Compound & Symmetry & System & Functional & Remark & Result & experiment \\
\hline
V$_3$B$_4$(001) on top of Ga$_2$Te$_5$(121) & - & - & r2SCAN+rVV10 & - & shortest film–substrate distance 2.43 angstrom; interfacial dipole -0.23 eV & - \\
H$_3$LiMn & Pmmn & - & r2SCAN & - & volume-specific absorption cross-section σ$_{abs}$/V of a small sphere in H₂O (400–700 nm) 20 μm²/μm³; volume-specific absorption cross-section σ$_{abs}$/V of a small sphere in H₂O (700–1350 nm) 6.7 μm²/μm³ & - \\
F$_6$HgScTl & P312 & - & r2SCAN shifted to the HSE06 gap & - & lowest photon energy with direct absorption coefficient α$_{dir}$ ≥ 1 μm⁻¹ 4.35 eV; calculated absorption onset relative to the band gap 0.12 eV; lowest photon energy with direct absorption coefficient α$_{dir}$ ≥ 10 μm⁻¹ 4.73 eV; direct absorption coefficient at 589 nm 0.00 per μm; limiting efficiency of a 0.5-micrometre-thick solar cell based on the direct absorption spectrum 0.0 % & - \\
Y4RhIr2 & R-3m & - & r2SCAN & - & plasma frequency 3.72 eV; v$_F$,rms 5.23 ×10⁵ m/s; ρλ 19.1 ×10⁻¹⁶ Ω m²; minimum plasma energy ħω_p 3.67 eV; maximum plasma frequency 3.75 eV; ρ$_{0λ}$ along the best axis 18.9 ×10⁻¹⁶ Ω m² & - \\
GeO2 & P3121 & H migration by the interstitial mechanism, α-quartz, charge +1 & r2SCAN & - & E$_{mig}$ for 3D diffusion 0.30 eV & - \\
Mn$_2$Na$_4$O$_5$ & Fddd & - & r2SCAN & - & T$_N$ 152 K; mean-field estimate of the ordering temperature 487 K; θ$_{CW}$ -459 K; spin wave (SW) bandwidth W$_{SW}$ 67 meV; maximum spin-wave velocity 25 km s⁻¹; min. magnon speed 1.6 km s⁻¹ & - \\
Sr3TaN3 & P63/m & - & r2SCAN shifted to the HSE06 gap & - & calculated absorption onset relative to the band gap 0.05 eV; lowest photon energy with direct absorption coefficient α$_{dir}$ ≥ 10 μm⁻¹ 1.56 eV; limiting efficiency of a 0.5-micrometre-thick solar cell based on the direct absorption spectrum 30.5 % & - \\
(3-2-12)-oriented Rh$_3$Ti$_4$ surface & R-3 & - & r2SCAN & - & surface energy 1.92 J/m^2 & - \\
Cs2PdF6 & Fm-3m & - & r2SCAN shifted to the HSE06 gap & - & long-wavelength refractive index 1.58; electronic dielectric constant 2.51; 589 nm refractive index 1.60; reciprocal dispersive power 40; lowest photon energy with direct absorption coefficient α$_{dir}$ ≥ 1 μm⁻¹ 6.09 eV; calculated absorption onset relative to the band gap 1.53 eV & - \\
natrotantite (Na$_2$O$_{11}$Ta$_4$) & - & - & PBE0 & - & V/N 12.0 Å^3/atom & volume = 11.99 Å³/atom (diffraction) \\
Hg$_4$MgTe$_5$ & I-4m2 & - & HSE06 & - & magnetic moment 0.00 μ_B/atom & - \\
Sr2VN3 & C2/c & N vacancy, site 8f at 0.22 0.34 0.37 & r2SCAN with HSE06 band edges & further charges may be stable & emission FWHM at 300 K for electron capture in charge state +3 0.45 eV & - \\
BaCuF$_5$ & C2/m & - & r2SCAN & - & energy above the convex hull 25 meV atom⁻¹; cohesive energy of the solid 4.26 eV atom⁻¹; calculated density 5.17 g/cm^3 & - \\
(001)-oriented NiPt$_3$ surface & P4/mmm & Pt termination above Ni and, on the other side, Pt termination above Pt and Ni & r2SCAN & - & mean E$_{surf}$ 1.93 J/m^2; directionally averaged mean tensile surface stress f 3.3 N/m & - \\
BaGe & Cmcm & electrons & HSE06 + SOC & - & Seebeck coefficient at 300 K and a carrier concentration of 1e+18 cm⁻³ -7 μV/K; Seebeck coefficient at 300 K and a carrier concentration of 1e+19 cm⁻³ -7 μV/K; Seebeck coefficient at 300 K and a carrier concentration of 1e+20 cm⁻³ -9 μV/K; Seebeck coefficient at 300 K and a carrier concentration of 1e+21 cm⁻³ -16 μV/K & - \\
As$_2$Se$_3$ & C2/m & P atom occupying a Se lattice site (P$_{\mathrm{Se}}$), Wyckoff position 4i (0.27, 0, 0.33), at the chemical potential limit that most favours the defect & r2SCAN+rVV10 with HSE06 band edges & - & formation energy at the VBM for charge state +1 0.82 eV; formation energy at the VBM for charge state -1 1.14 eV & - \\
Zr4AuGaC2 & P-6m2 & - & r2SCAN & - & EFG V$_{zz}$ (Ga) -17.5 ×10²¹ V/m²; quadrupole asymmetry parameter for gallium 0.00; magnitude of the Ga quadrupole coupling constant 72.2 MHz; highest ν$_{NQR}$(Ga) 36.1 MHz; quadrupole asymmetry parameter for carbon 0.00 & - \\
CaCo$_4$Cu$_3$O$_{12}$ & Im-3 & - & r2SCAN+U & - & V/N 8.9 Å^3/atom & - \\
CoSiTa$_4$ & P4/mcc & - & r2SCAN & - & optical reflectivity R at 450 nm 54 %; optical reflectivity R at 550 nm 53 %; optical reflectivity R at 633 nm 54 %; optical reflectivity R at 650 nm 54 % & - \\
BBe$_2$F$_2$KO$_3$ & R32 & - & r2SCAN & - & Fröhlich polaron constant α of conduction electrons 3.59; E$_b$ (electron polaron) 219 meV; polaron-renormalized electron effective mass 1.3 m₀; Fröhlich coupling constant α for holes 10.1; averaged LO-phonon energy E$_{LO}$ 58 meV & - \\
Ir$_2$RhTa & P4/mmm & - & PET-OMAD-S (machine-learned potential) & - & bulk modulus K 297 GPa & - \\
AgBi$_2$S$_5$Y & Cmc2$_1$ & - & r2SCAN+rVV10 & - & energy above the convex hull 62 meV atom⁻¹; cohesive energy of the solid 4.00 eV atom⁻¹; calculated density 5.86 g/cm^3; SOC-corrected formation energy -0.825 eV atom⁻¹ & - \\
BiCsLiTl & R3m & - & PBEsol & without LO-TO splitting & highest optical phonon frequency at Γ 319 cm⁻¹ & - \\
LiMgO$_6$ScTe & R3 & - & r2SCAN & - & magnetic moment 0.00 μ_B/atom & - \\